DFT results

We ran r2SCAN meta-GGA on UVSe3 (space group Pnma) and found that its vibrational Helmholtz free energy at 50 K is 25 meV atom⁻¹, its vibrational Helmholtz free energy at 100 K is 20 meV atom⁻¹, its vibrational Helmholtz free energy at 200 K is -2 meV atom⁻¹, its vibrational Helmholtz free energy at 298 K is -36 meV atom⁻¹, its vibrational Helmholtz free energy at 600 K is -184 meV atom⁻¹ and its vibrational Helmholtz free energy at 1000 K is -440 meV atom⁻¹. When Ra2V3HP6O22 (space group P-1) is calculated with r2SCAN+U, the average Bader charge of Ra is 1.74 e, the average Bader charge of V is 2.07 e, the average Bader charge of H is 0.66 e, the average Bader charge of P is 3.89 e and the average Bader charge of O is -1.53 e. When CsPuWO6 (space group Imma) is calculated with r2SCAN meta-GGA, the E above hull is 59 meV atom⁻¹, the energy of cohesion is 5.82 eV/atom, the ρ is 7.08 g cm⁻³ and the DFT+SOC formation energy is -2.645 eV/atom. When trigonal MgZnAsI (space group P-3m1, trigonal) (temperature: 900, bands: hse06, carriers: electrons, doping: 19) is calculated with phonons at Γ and the response to a field (r2SCAN), the static permittivity entered in the AMSET transport calculation is 14.8 and the effective polar phonon energy is 30 meV. When La6Al3S14 (space group P3) is calculated with r2SCAN meta-GGA, the heat of formation is -2.06 eV/atom. When hcp Au (space group P63/mmc, hexagonal) is calculated with r2SCAN meta-GGA, the unscreened free-electron (Drude) plasma energy is 9.10 eV, the smallest principal value of unscreened ħω_p is 9.00 eV, the lowest-energy plasmon is 22.31 eV, the threshold photon energy ħω_ib for interband absorption is 1.70 eV, the −Re(ε)/Im(ε) at a wavelength of 633 nm is 2.8 and the solar absorptivity of the opaque material is 21 %. In experiments on Au (Fm-3m), the plasma energy is 8.7 eV. We ran r2SCAN meta-GGA on monoclinic Sr3CaNb2O9 (space group P21/c, monoclinic) and found that its effective mass of electrons is 1.30 m0. When VPd12Cu3 (space group P4/mmm) is calculated with r2SCAN meta-GGA, the shortest Pd–Cu distance is 2.71 Å, the Pd–Pd nearest-neighbor distance is 2.71 Å and the shortest V–Pd distance is 2.72 Å. We ran r2SCAN meta-GGA on Ti3NiIr2ZnAl2 (space group Amm2) and found that its PDOS(E_F) of titanium 3d orbitals per eV per atom of Ti is 0.69, its PDOS(E_F) of nickel 3d orbitals per eV per atom of Ni is 0.49, its PDOS(E_F) of iridium 5d orbitals per eV per atom of Ir is 0.25, its PDOS(E_F) of zinc 3d orbitals per eV per atom of Zn is 0.010 and its PDOS(E_F) of aluminum 3p orbitals per eV per atom of Al is 0.39. When the orthorhombic HfSnO4(201) surface (space group Pmma, orthorhombic) is calculated with r2SCAN meta-GGA, the surface energy γ is 1.45 J/m². We ran r2SCAN with HSE06 band edges on a Bi-on-Te antisite defect in monoclinic Bi2Te2O5(TeO3)2 (site 4e at 0.18 0.64 0.07, in the growth that favours it most) and found that its ΔE_f(q = -1) with the Fermi energy at the VBM is 2.47 eV. When PrTl3 (space group Pm-3m) is calculated with r2SCAN meta-GGA, the unscreened free-electron (Drude) plasma energy is 5.91 eV, the lowest-energy plasmon is 10.93 eV, the −Re(ε)/Im(ε) at a wavelength of 633 nm is 0.77, the solar absorptivity of the opaque material is 27 %, the fraction of daylight transmitted by a 10-nm-thick film is 23 % and the mean ε2 over 800–2500 nm (interband only, no Drude term) is 45. We ran r2SCAN+rVV10 with HSE06 band edges on a FeGa3(001)/Li3TaO4(001) stack and found that its VBO (FeGa3 relative to Li3TaO4) is 3.78 eV and its CBO (FeGa3 relative to Li3TaO4) is -1.45 eV. We ran r2SCAN meta-GGA on LaHo3S6 (space group P21/m) and found that its heat of formation is -2.46 eV/atom. When Sr0.8Zr0.2O1.2/GaN is calculated with r2SCAN with hybrid band edges (remark: a learned potential made the glass; this method failed a lab check: barrier for electrons), the CBO (Sr0.8Zr0.2O1.2 relative to GaN) is 1.367 eV. We ran GGA-PBEsol on tetragonal BaLa3 (space group P4/mmm, tetragonal) and found that its Debye temperature derived from elastic moduli is 151.6 K. We ran r2SCAN meta-GGA on a statistically disordered mixed crystal of (CoxFe1−x)2MnAl (x = 0.25) (space group Fm-3m, cubic) (remark: The cell didn't keep the structure that is given, since it was strained by 9%, so its values are those of a distorted form) and found that its average Co–Mn bond length is 2.49 Å, its average Co–Al bond length is 2.49 Å, its average Fe–Mn bond length is 2.58 Å and its average Fe–Al bond length is 2.58 Å. When trigonal Sr9Sn3O2 (space group P-3m1, trigonal) is calculated with r2SCAN meta-GGA, the B_0 is 38 GPa. When the orthorhombic MgLaNO(100) surface (space group Pca21, orthorhombic) (8.5 Å film) is calculated with HSE06 hybrid DFT, the calculated energy gap is 2.60 eV. We ran r2SCAN meta-GGA on tetragonal MnRuSn4 (space group I4/mcm, tetragonal) and found that its average volume per atom is 20.8 Å3/atom. When monoclinic SnGeSe4 (space group C2/m, monoclinic) (-0.75% biaxial strain in the (100) plane) is calculated with r2SCAN+D3(BJ), the wavenumber of the lowest-lying optical phonon at the Brillouin zone centre (negative if imaginary) is 70.59 cm-1. When NaCl-type LaTe is calculated with r2SCAN meta-GGA, the phonon energy at which the cumulative resistivity at 77 K reaches 50% of its total is 8.1 meV. When a neutral Se vacancy in Na2ZrSe3 (space group C2/m) (site 8j at 0.24 0.18 0.27, Se-rich) is calculated with r2SCAN meta-GGA (remark: may be in an excited spin state), the unrelaxed defect formation energy is 4.23 eV. We ran r2SCAN meta-GGA on tetragonal FeRuIr2 (space group I4/mmm, tetragonal) and found that its heat of formation is -0.06 eV/atom. We ran r2SCAN meta-GGA on hexagonal Sc3Al (space group P63/mmc, hexagonal) and found that its number of 3d electrons per scandium atom in filled states is 1.9, its E_F-referenced center of mass of the occupied Sc 3d partial DOS is -1.13 eV, its number of 3p electrons per aluminum atom in filled states is 2.8 and its E_F-referenced center of mass of the occupied Al 3p partial DOS is -1.86 eV. When monoclinic PbZrGeO5 (space group C2/c, monoclinic) is calculated with r2SCAN meta-GGA, the shortest Ge–O distance is 1.75 Å, the shortest Zr–O distance is 2.03 Å and the shortest Pb–O distance is 2.32 Å. We ran HSE06 hybrid DFT on Rb2Na2STe (space group P4mm) and found that its calculated energy gap is 2.78 eV. When monoclinic Cs2K2IrO6 (space group C2/m, monoclinic) is calculated with r2SCAN meta-GGA, the heat of formation is -1.22 eV/atom. We ran r2SCAN+rVV10 on monoclinic CuPtTe4 (space group P2/m, monoclinic) and found that its PDOS(E_F) of copper 3d orbitals per eV per atom of Cu is 0.35, its PDOS(E_F) of platinum 5d orbitals per eV per atom of Pt is 0.14, its PDOS(E_F) of tellurium 5s orbitals per eV per atom of Te is 0.015 and its PDOS(E_F) of tellurium 5p orbitals per eV per atom of Te is 0.63. We ran GGA-PBE on Fe2(SeO3)3 (space group P63/m) and found that its length of lattice vector a is 8.145 Å and its unit-cell parameter c is 7.487 Å. Measurements on Fe2(SeO3)3 (P63/m) find a = 7.872, c = 7.326 Å (293 K, diffraction). When Ti4PbSiN2 (space group P-6m2) is calculated with WC, the near-Fermi-level density of states (DOS, window half-width ≈ 0.2 eV) is 0.683 states/eV per atom. When a Te-on-Mg antisite defect in monoclinic Sr2MgTeO6 (space group C2/m, monoclinic) is calculated with r2SCAN with HSE06 band edges (remark: further charges may be stable), the zero-phonon line energy E_ZPL for capture of an electron by the defect with charge +4 is 2.42 eV, the relaxation energy for electron capture in charge state +4 is 0.75 eV, the average phonon energy for electron capture in charge state +4 is 72 meV, the Huang–Rhys factor S (lower bound, electron capture, q = +4) is 10.4, the classical nonradiative multiphonon (NMP) barrier for electron capture in charge state +4 is 0.93 eV and the PL band maximum ħω_max for radiative capture of a CBM electron in charge state +4 is 1.67 eV.